Computed values

YGaN2 (P-4m2) by WC -> direction-averaged hole mass m_h (harmonic mean) 1.369 m_e
Ba2CrNbO6 (No. 166) by DFT (r2SCAN) -> maximum local moment m_max 2.30 Bohr magnetons, magnetization 0.00 T, FM stabilisation energy against the most favourable competing order -25 meV per magnetic atom
ZnFe2O4 (I-42d) by r2SCAN+U -> mean atomic volume 12.4 Å3/atom [expt.: ZnFe2O4 (Fd-3m): volume 10.74 Å³/atom (diffraction)]
KTaB2O6 (No. 26) by DFT (PBEsol) -> density 4.09 g/cm³
Sr2Sn (No. 225), temperature: 300, doping: 20 by a constant relaxation time in r2SCAN with spin-orbit coupling -> n-type Seebeck coefficient S (CRTA, n = 10²⁰ cm⁻³, T = 300 K) -143 μV K⁻¹, thermopower at room temperature for hole doping of 10²⁰ cm⁻³ within the constant scattering time approximation 246 μV K⁻¹
RbO3Br (R3m), -1% biaxial strain in the (0001) plane by BLYP (remark: doubtful: it relaxed to a cell whose proportions differ from the given one's by over 8%) -> strain-induced change in total energy 0.438 meV per atom, mean in-plane stress (negative in compression) -0.339 GPa
ErBr3 (erbium tribromide) (No. 148) by vdW-DF3-opt2 -> density 5.15 g/cm³ [expt.: density 4.93 g/cm³ (FeCl3 type)]
PuRh3 (Pm-3m) by DFT (PBE) -> density 13.94 g/cm³, decomposition energy (negative if stable) -9 meV per atom, energy of cohesion 5.52 eV per atom, DOS(E_F) 2.65 per eV per atom
yttrium hypocarbide electride (No. 166) by r2SCAN+rVV10 -> transport spin polarization (negative if minority spins dominate) -13 %, Fermi velocity (RMS average) 3.65 10⁵ m/s, smallest principal plasma frequency 1.70 eV, ρλ figure of merit 29.3 10⁻¹⁶ Ω m², ρλ along the best axis 23.0 10⁻¹⁶ Ω m², resistivity times electron mean free path along the axis where the product is largest 64.2 10⁻¹⁶ Ω m²
SrIr2As2 (No. 154) by DFT (r2SCAN) -> mean atomic volume 20.7 Å3/atom
NaIn2CrF6 (No. 225) by DFT (PBE) -> maximum local moment m_max 2.38 Bohr magnetons, magnetization 0.22 T, FM stabilisation energy against the most favourable competing order 0.0 meV per magnetic atom
L10 NiZn, substitutional Fe on the Ni site, 6.25% Fe-doped by DFT (LDA) -> DOS within ~0.4 eV of E_F 0.446 states/eV per atom, spin polarization near the Fermi level -18.51 %, net magnetic moment of the simulation cell (spin only) 1.817 Bohr magnetons, largest atomic spin magnetic moment 1.987 Bohr magnetons